{"formula": "InIr2Y4Ge4", "sg": "C2/m", "xc": "DFT (r2SCAN)", "energy above hull (E_hull) [meV/atom]": 17, "cohesive energy per atom [eV/atom]": 5.35, "D(EF) [per eV per atom]": 0.51, "γ_band [mJ/(mol K²)]": 13.3, "D_calc [g cm⁻³]": 8.45, "ΔEf with SOC [eV/atom]": -0.927}
{"formula": "Pt4SrSb6", "sg": "C2/c", "xc": "DFT (r2SCAN)", "energy above hull (E_hull) [meV/atom]": 0.0, "cohesive energy per atom [eV/atom]": 4.31, "D(EF) [per eV per atom]": 0.009, "γ_band [mJ/(mol K²)]": 0.2, "D_calc [g cm⁻³]": 9.83, "ΔEf with SOC [eV/atom]": -0.665}
{"formula": "CoFe3La2Ge4", "sg": "C222", "case": "double counting: fixed, bands: r2scan, kelvin: 600", "xc": "r²SCAN+DMFT at 600 K with a fixed double counting", "proportion of states on the magnetic ions at the poorer edge of the DMFT band gap, defined as 0 if the gap is absent or set by a broad band [%]": 0.00, "electronic heat capacity coefficient by DMFT [mJ/(mol K²)]": 35}
{"formula": "MgCoTi2", "sg": "F-43m", "xc": "PBEsol+DMFT", "electronic heat capacity coefficient [mJ/(mol K²)]": 34.188}
{"formula": "V2O2CN2", "sg": "P-3m1", "xc": "DFT (r2SCAN)", "entropy of lattice vibrations at 50 K [J/(mol K)]": 2.8, "entropy of lattice vibrations at 100 K [J/(mol K)]": 16.8, "entropy of lattice vibrations at 200 K [J/(mol K)]": 59.5, "entropy of lattice vibrations at 298 K [J/(mol K)]": 100.8, "entropy of lattice vibrations at 600 K [J/(mol K)]": 195.3, "entropy of lattice vibrations at 1000 K [J/(mol K)]": 275.8}
{"formula": "Sn3NiPt2La3", "sg": "P-62m", "xc": "PBEsol+DMFT", "electronic heat capacity coefficient [mJ/(mol K²)]": 8.199}
{"formula": "RbFr2As", "sg": "P6_3/mmc", "xc": "r²SCAN+rVV10", "energy above hull (E_hull) [meV/atom]": 0.0, "D(EF) [per eV per atom]": 0.04, "γ_band [mJ/(mol K²)]": 0.40, "D_calc [g cm⁻³]": 5.34, "ΔEf with SOC [eV/atom]": -0.411}
{"formula": "Ru2BaAsP", "sg": "I4mm", "xc": "DFT (r2SCAN)", "energy above hull (E_hull) [meV/atom]": 0.0, "cohesive energy per atom [eV/atom]": 5.13, "D(EF) [per eV per atom]": 0.34, "γ_band [mJ/(mol K²)]": 4.00, "D_calc [g cm⁻³]": 7.15}
{"formula": "Cu2CdTi6", "sg": "Fmmm", "xc": "PBEsol+DMFT", "electronic heat capacity coefficient [mJ/(mol K²)]": 17.748}
{"formula": "PuPa2Ca3N6", "sg": "C2/m", "xc": "DFT (r2SCAN)", "energy above hull (E_hull) [meV/atom]": 56, "cohesive energy per atom [eV/atom]": 5.87, "D(EF) [per eV per atom]": 0.41, "γ_band [mJ/(mol K²)]": 11.6, "D_calc [g cm⁻³]": 8.14, "ΔEf with SOC [eV/atom]": -1.641}
{"formula": "ordered Ba0.5Ca2.5Mg", "sg": "Immm", "xc": "DFT (r2SCAN)", "energy above hull (E_hull) [meV/atom]": 67, "cohesive energy per atom [eV/atom]": 1.97, "D(EF) [per eV per atom]": 0.97, "γ_band [mJ/(mol K²)]": 9.16, "D_calc [g cm⁻³]": 1.96}
{"formula": "Sc4SbN3", "sg": "P6_3/mmc", "xc": "DFT (r2SCAN)", "energy above hull (E_hull) [meV/atom]": 121, "cohesive energy per atom [eV/atom]": 5.92, "D(EF) [per eV per atom]": 0.34, "γ_band [mJ/(mol K²)]": 6.40, "D_calc [g cm⁻³]": 5.09, "ΔEf with SOC [eV/atom]": -1.794}
{"formula": "orthorhombic tungsten diphosphide (WP2)", "xc": "DFT (r2SCAN)", "energy above hull (E_hull) [meV/atom]": 15, "cohesive energy per atom [eV/atom]": 5.32, "D(EF) [per eV per atom]": 0.18, "γ_band [mJ/(mol K²)]": 1.23, "D_calc [g cm⁻³]": 9.20, "ΔEf with SOC [eV/atom]": -0.382, "experiment": "Sommerfeld coefficient 1.5 mJ/(mol K²) (at low temperatures, by heat capacity, on single crystals), density 9.17 g/cm³ (MoP2 type)"}
{"formula": "GaAg3", "sg": "P-6m2", "xc": "DFT-PBEsol", "entropy S at T = 298.15 K [J/(mol K)]": 169.48}
{"formula": "Ga3CdRh2", "sg": "Fmmm", "xc": "PBEsol+DMFT", "electronic heat capacity coefficient [mJ/(mol K²)]": 7.878}
{"formula": "CaTa2O6 (calcium metatantalate)", "sg": "P4_2/mnm", "xc": "DFT (r2SCAN)", "isochoric heat capacity CV at T = 50 K [J/(mol K)]": 27.9, "isochoric heat capacity CV at T = 100 K [J/(mol K)]": 71.1, "isochoric heat capacity CV at T = 200 K [J/(mol K)]": 135.9, "isochoric heat capacity CV at T = 298 K [J/(mol K)]": 171.0, "isochoric heat capacity CV at T = 600 K [J/(mol K)]": 207.9, "isochoric heat capacity CV at T = 1000 K [J/(mol K)]": 217.8}
{"formula": "SiSe2 (silicon diselenide)", "sg": "Cc", "xc": "DFT-PBEsol", "softest optical mode frequency at q = 0 (negative if unstable) [cm^-1]": 36.50, "linear CTE α_avg (300 K) [×10⁻⁶ K⁻¹]": 14.84, "mode-averaged Grüneisen parameter at T = 300 K": 0.629, "isobaric heat capacity at 300 K [J/(mol K)]": 67.56, "entropy S at T = 298.15 K [J/(mol K)]": 101.76, "experiment": "SiSe2 (phase not stated): standard entropy 94 J/(mol K) (298 K)"}
{"formula": "RhCoCr6", "sg": "P-4m2", "xc": "PBEsol+DMFT", "electronic heat capacity coefficient [mJ/(mol K²)]": 46.904}
{"formula": "NiCuGaAl", "sg": "F-43m", "xc": "PBEsol+DMFT", "electronic heat capacity coefficient [mJ/(mol K²)]": 2.240}
{"formula": "In2Cu4TiSc", "sg": "P4/mmm", "xc": "PBEsol+DMFT", "electronic heat capacity coefficient [mJ/(mol K²)]": 19.944}
{"formula": "PdTeSe", "sg": "P3m1", "case": "m/n superlattice, m = 1, n = 1", "xc": "PBEsol+DMFT", "electronic heat capacity coefficient [mJ/(mol K²)]": 3.138}
{"formula": "zircon-type europium orthovanadate (EuVO4)", "xc": "DFT (r2SCAN)", "entropy of lattice vibrations at 50 K [J/(mol K)]": 9.0, "entropy of lattice vibrations at 100 K [J/(mol K)]": 34.2, "entropy of lattice vibrations at 200 K [J/(mol K)]": 85.2, "entropy of lattice vibrations at 298 K [J/(mol K)]": 126.6, "entropy of lattice vibrations at 600 K [J/(mol K)]": 214.8, "entropy of lattice vibrations at 1000 K [J/(mol K)]": 286.8}
{"formula": "α-silicon nitride (Si3N4)", "sg": "P31c", "xc": "DFT (r2SCAN)", "mean atomic volume Vat (T = 300 K) [Å³/atom]": 10.52, "ρ(300 K) [g cm⁻³]": 3.16, "bulk modulus without zero-point or thermal effects [GPa]": 240, "incompressibility at 0 K [GPa]": 235, "incompressibility at 300 K [GPa]": 235, "heat capacity Cp at 300 K [J/(mol K)]": 91.7, "experiment": "volume 10.49 Å³/atom (diffraction), density 3.19 g/cm³ (α, powder, X-ray density, X-ray diffraction), bulk modulus 228.5 GPa (powder, 295 K, X-ray diffraction under static compression to 48 GPa), heat capacity 99.5 J/(mol K) (α, 298 K)"}
{"formula": "Zr2MgScN", "sg": "P4/mmm", "xc": "DFT (r2SCAN)", "energy above hull (E_hull) [meV/atom]": 41, "cohesive energy per atom [eV/atom]": 5.23, "D(EF) [per eV per atom]": 0.44, "γ_band [mJ/(mol K²)]": 5.15, "D_calc [g cm⁻³]": 4.82}